Y5Pb3 (P6_3/mcm); DFT (PBEsol); total magnetic moment per atom: 0.00 μB per atom
ordered Rb0.5Li0.5O (C2/m); r2SCAN meta-GGA; total magnetic moment per atom: 0.00 μB per atom
C24H24MnN2O8 (P-1); r2SCAN+rVV10; total magnetic moment per atom: 0.08 μB per atom
Y2ZnMnO6 (C2/m), spins antiparallel between neighbouring (001) planes; HSE06 hybrid DFT; total magnetic moment per atom: 0.00 μB per atom
ScCrTeO6 (P-31c); r2SCAN+U; total magnetic moment per atom: 0.00 μB per atom
Sc2NbB5 (Pmma); r2SCAN meta-GGA; total magnetic moment per atom: 0.00 μB per atom
MgBeSi (P63/mmc); r2SCAN meta-GGA; total magnetic moment per atom: 0.00 μB per atom
CuAgIrBr6 (R3), (0001) in-plane biaxial strain of +2.4%; rVV10 (remark: doubtful: the smearing may have much effect on the result); total magnetic moment per atom: 0.10 μB per atom
TlCr2PaO8 (C2/m); r2SCAN meta-GGA; total magnetic moment per atom: 0.17 μB per atom
Ca4FePtO8 (Cmmm); r2SCAN-L; total magnetic moment per atom: 0.28 μB per atom
La6Mg2CoRu (Fm-3m); r2SCAN meta-GGA; total magnetic moment per atom: 0.00 μB per atom
Ir2FeAl (P4/mmm); r2SCAN meta-GGA; total magnetic moment per atom: 0.00 μB per atom
Sc2MnAlBi (P2_1/m); r2SCAN+rVV10; total magnetic moment per atom: 0.00 μB per atom
MgZnSi (P6_3/mmc); r2SCAN meta-GGA; total magnetic moment per atom: 0.00 μB per atom
Co2B (dicobalt boride) (I4/mcm); WC; total magnetic moment per atom: 0.64 μB per atom; vs measured: saturation moment per atom = 0.5222 μB (single crystal, easy-axis spontaneous magnetization from Arrott-Belov plots)
4H-BaRhO3 (P63/mmc); r2SCAN meta-GGA; total magnetic moment per atom: 0.20 μB per atom
Mn2Co3Ge (P6_3/mmc); HSE06 hybrid DFT; total magnetic moment per atom: 2.19 μB per atom
NbMoO4 (Cmmm); r2SCAN meta-GGA; total magnetic moment per atom: 0.00 μB per atom
MnIrAl2 (I4/mmm); r2SCAN meta-GGA; total magnetic moment per atom: 0.00 μB per atom
Rh8Zn5B4 (Cmmm); r2SCAN meta-GGA; total magnetic moment per atom: 0.00 μB per atom
ZrAuGa (P-6m2); r2SCAN meta-GGA; total magnetic moment per atom: 0.00 μB per atom
Ba4InTe5 (I4); r2SCAN+rVV10; total magnetic moment per atom: 0.00 μB per atom
NaBaCe2(CO3)4F (P6_3/mmc); r2SCAN+U; total magnetic moment per atom: 0.10 μB per atom
MgFeB4 (Cmmm); r2SCAN meta-GGA; total magnetic moment per atom: 0.00 μB per atom
InRhPuO6 (P-31c); r2SCAN meta-GGA; total magnetic moment per atom: 0.00 μB per atom
ZnAl2SiAs4 (I-42m); HSE06 hybrid DFT; total magnetic moment per atom: 0.00 μB per atom
RbLiO (Cmce); HSE06 hybrid DFT; total magnetic moment per atom: 0.00 μB per atom
KNpO2(NO3)3 (C2/c); r2SCAN meta-GGA; total magnetic moment per atom: 0.06 μB per atom
Rh3Pt12Zn (P4/mmm); r2SCAN meta-GGA; total magnetic moment per atom: 0.33 μB per atom
YFe2IrB2 (R-3m); r2SCAN meta-GGA; total magnetic moment per atom: 0.00 μB per atom
Ti4Mn4Al (P3m1); r2SCAN meta-GGA; total magnetic moment per atom: 0.00 μB per atom
Y20MnSi11 (Amm2); r2SCAN meta-GGA (remark: the magnetic order is undecided); total magnetic moment per atom: 0.01 μB per atom